Computed values

We ran SevenNet-l3i5 (machine-learned potential) on Mo2WGa3O12 (C2/m) and found that its volume is 11.1 Å³/atom.
When Sr5Ca2Sn3N2 (Cmmm) is calculated with r2SCAN, the volume is 27.8 Å³/atom.
We ran r2SCAN on SrMg6Zn2 (P4/mmm) and found that its volume is 23.4 Å³/atom.
We ran PBEsol on ordered Cd0.25Zn0.75S0.75Se0.25 (Pmm2) and found that its volume is 21.3 Å³/atom.
When H2BOF3 (P2_1/c) is calculated with r2SCAN+rVV10, the volume is 9.2 Å³/atom.
When BeMoTe (Cmcm) is calculated with r2SCAN, the volume is 17.7 Å³/atom.
We ran HISS on Co3Zn2B2 (Cmmm) (remark: doubtful: the cell isn't fully relaxed) and found that its volume is 10.2 Å³/atom.
We ran r2SCAN+rVV10 on C15H19NO3 (P21) and found that its volume is 8.3 Å³/atom.
We ran r2SCAN on KBa2RhH8 (P-3m1) and found that its volume is 15.0 Å³/atom.
When Hf4NbC4 (I4/m) is calculated with r2SCAN, the volume is 13.5 Å³/atom.
When Al3P2Sb (P3m1) is calculated with r2SCAN, the volume is 23.2 Å³/atom.
We ran r2SCAN+rVV10 on C14H13BrN2OS (P-1) and found that its volume is 10.5 Å³/atom.
We ran HSE06 on PbMgAsO4F (C2/c) and found that its volume is 13.4 Å³/atom.
We ran r2SCAN0 on Cd3HgTe4 (R3m) and found that its volume is 34.7 Å³/atom.
When Cs-I is calculated with HSE06, the volume is 121.1 Å³/atom. Measurements on it find a volume of 110.45 Å³/atom (5 K, diffraction).
We ran HSEsol on Zr6ScGa2N3 (C2/m) and found that its volume is 16.3 Å³/atom.